Calculated properties

MgCr2O4 in Fd-3m by r2SCAN+U+rVV10 -> maximum phonon frequency ω_max at the Gamma point (no NAC) 687 cm^-1, fraction of the total IR intensity in the strongest line 64 %, integrated intensity of the strongest infrared band 2970 km/mol per formula unit, volume-normalized sum of all IR mode intensities 63.90 km/mol per Å³, wavenumber of the most intense infrared absorption band 477 cm^-1 [measured: highest zone-centre phonon 684 cm⁻¹ (single crystal, Raman)]